{"compound": "MnFeC₂O₆", "space_group": "R3̄, No. 148", "system": "1 + 1 superlattice", "method": "DFT-HSE06", "remark": "not the ground state", "largest on-site spin moment [μB]": 4.617}
{"compound": "barium calcium chromium oxide Ba₃CaCr₄O₁₂", "space_group": "P1, No. 1", "method": "DFT-r2SCAN", "largest on-site spin moment [μB]": 2.090}
{"compound": "Ga₅BAs₆", "space_group": "P3m1, No. 156", "system": "neutral Li at an interstitial site (Liᵢ), 48-atom cell", "method": "DFT-PBEsol", "largest on-site spin moment [μB]": 0.041}
{"compound": "MnP-type FeAs", "space_group": "Pnma", "system": "-1.2% biaxial strain in the (010) plane", "experimental value": "unstrained FeAs (MnP type, Pnma): ordered moment 0.51 μB (for Fe, double helix)", "method": "DFT (LDA)", "remark": "doubtful: the smearing may have much effect on the result", "largest on-site spin moment [μB]": 0.729}
{"compound": "rubidium sodium nickel fluoride RbNa₂Ni₃F₉", "space_group": "P6₃/mmc, No. 194", "method": "DFT-r2SCAN", "largest on-site spin moment [μB]": 1.730}
{"compound": "potassium cobalt indium fluoride KCoInF₆", "space_group": "Imma, No. 74", "method": "DFT-r2SCAN", "largest on-site spin moment [μB]": 2.770}
{"compound": "MnS", "space_group": "P63/mmc", "system": "at 15 GPa", "experimental value": "MnS (α, Fm-3m) at ambient pressure: ordered moment 5 μB (for Mn, low temperature, neutron diffraction)", "method": "DFT-HSE06", "largest on-site spin moment [μB]": 3.745}
{"compound": "Co₂AlO₄ spinel", "method": "DFT (LDA)", "largest on-site spin moment [μB]": 2.718}
{"compound": "VSnS4", "space_group": "P3m1", "system": "+1% biaxial strain in the (0001) plane", "method": "PBE+D3(BJ)", "largest on-site spin moment [μB]": 1.126, "E_strain [meV atom⁻¹]": 1.713, "⟨σ∥⟩ (tension positive) [GPa]": 1.496}
{"compound": "Sr2Fe3O5", "space_group": "P2/m", "method": "DFT-r2SCAN", "largest on-site spin moment [μB]": 3.570}
{"compound": "Sn₂VS₄Se₂", "system": "two-dimensional structure", "method": "DFT-r2SCAN", "largest on-site spin moment [μB]": 1.206}
{"compound": "MgFeS₂O₈", "space_group": "C2/m, No. 12", "system": "1 + 1 superlattice", "method": "DFT-PBEsol", "largest on-site spin moment [μB]": 3.503}
{"compound": "CsNiCl₃ (caesium nickel chloride)", "space_group": "P6₃/mmc, No. 194", "system": "+2.4% uniaxial strain along [0001], other dimensions held", "experimental value": "unstrained CsNiCl3 (P63/mmc): ordered moment 1.05 μB (for Ni, extrapolated to 0 K)", "method": "vdW-DF-cx", "largest on-site spin moment [μB]": 1.428, "E_strain [meV atom⁻¹]": 2.669, "uniaxial stress (tension positive) [GPa]": 1.380}
{"compound": "α-trizinc divanadate", "method": "DFT-r2SCAN", "largest on-site spin moment [μB]": 0.000}
{"compound": "MnBr₂ (manganese dibromide)", "space_group": "C2/m, No. 12", "experimental value": "MnBr2 (CdI2 type, P-3m1): ordered moment 5 μB (for Mn)", "method": "r2SCAN+rVV10", "largest on-site spin moment [μB]": 4.494}
{"compound": "TlNiFeF6", "space_group": "C2/c", "method": "PBE+U", "largest on-site spin moment [μB]": 4.420}
{"compound": "Gd₆Pd₁₃Zn₄ intermetallic", "space_group": "Im3̄m, No. 229", "method": "PBE+U", "largest on-site spin moment [μB]": 6.920}
{"compound": "LiCrAsBr", "space_group": "P3m1", "method": "DFT-PBE", "largest on-site spin moment [μB]": 2.895}
{"compound": "rubidium manganese oxide Rb₂Mn₃O₇", "space_group": "P4̄2₁m, No. 113", "method": "DFT-r2SCAN", "largest on-site spin moment [μB]": 4.330}
{"compound": "KFeGeO₄", "space_group": "P31c, No. 159", "method": "PBE+U", "largest on-site spin moment [μB]": 4.240}
{"compound": "tantalum vanadium oxide Ta₂VO₆", "space_group": "P4₂/mnm, No. 136", "method": "DFT-PBEsol", "remark": "not the ground state; doubtful: the moment doesn't fit the electron count, so bands are partly filled on this k-mesh", "largest on-site spin moment [μB]": 2.186}
{"compound": "lithium copper manganese oxide Li₂CuMn₃O₈", "space_group": "R3̄m, No. 166", "method": "DFT-r2SCAN", "largest on-site spin moment [μB]": 2.870}
{"compound": "cobalt zinc tungsten oxide CoZn₂WO₆", "space_group": "R3, No. 146", "method": "PBE+U", "largest on-site spin moment [μB]": 2.730}
{"compound": "SrNiSi₂O₆", "space_group": "C2/c, No. 15", "method": "DFT-r2SCAN", "largest on-site spin moment [μB]": 1.720}